Compound  Space group  System  Functional  Remark  ω_max(Γ) [cm⁻¹]  expt.
Ti3Ru3GeSi2  P-62m  -  SevenNet-0 (machine-learned potential)  without LO-TO splitting  355  -
hexagonal MgPt₂Zn₃  No. 191  -  LDA  without LO-TO splitting  334  -
tetragonal LuSbO₄  No. 88  -  r2SCAN+D3(BJ)  without LO-TO splitting  747  -
rhombohedral Sr₂TeSe  No. 166  -  r2SCAN+rVV10  without LO-TO splitting  160  -
CuInO2  R-3m  on the lattice of CuTlO2  PET-OMat-S (machine-learned potential)  without LO-TO splitting  537  unstrained CuInO2 (3-layer polytype, R-3m): highest zone-centre phonon 678 cm⁻¹ (powder, Raman)
Gd2Si2O7  P21/c  -  r2SCAN  without LO-TO splitting  1105  -
tetragonal Ti₂ZrAl₅  No. 139  -  r2SCAN  without LO-TO splitting  339  -
tetragonal Ba₃Sc₂Cu₂O₅Se₂  No. 139  in the unit cell of Ba₃Sc₂Cu₂O₅S₂  SevenNet-0 (machine-learned potential)  without LO-TO splitting  680  -
rhombohedral ZnB₂GeO₆  No. 148  -  AM05  without LO-TO splitting  1253  -
orthorhombic W₂AuPd₃  No. 25  uniaxial [001] strain of +2.4%, laterally clamped  CHGNet 0.3.0 (machine-learned potential)  without LO-TO splitting  149  -
tetragonal Pb₂CuFeO₃S  No. 129  -  MACE-MPA-0 (machine-learned potential)  without LO-TO splitting  460  -
rhombohedral RbScC₂O₆  No. 148  -  r2SCAN  without LO-TO splitting  1423  -